DFT results

germanium disulfide in I-42d, tetragonal was studied in DFT-r2SCAN, where its valence-band separation Ev1 − Ev2 equals 0.26 eV.
Within r2SCAN with independent particles and r2SCAN's gap, at long wavelengths, beta-MgMoO4 in C2/m (gap: own, wavelength: 589, thickness: 500) is found to have a long-wavelength refractive index (IPA) of 2.03 and an IPA birefringence Δn(0) in the static limit of 0.039. As measured, it has a refractive index of 1.83 (powder, at 589 nm, middle principal value, grain immersion in white light).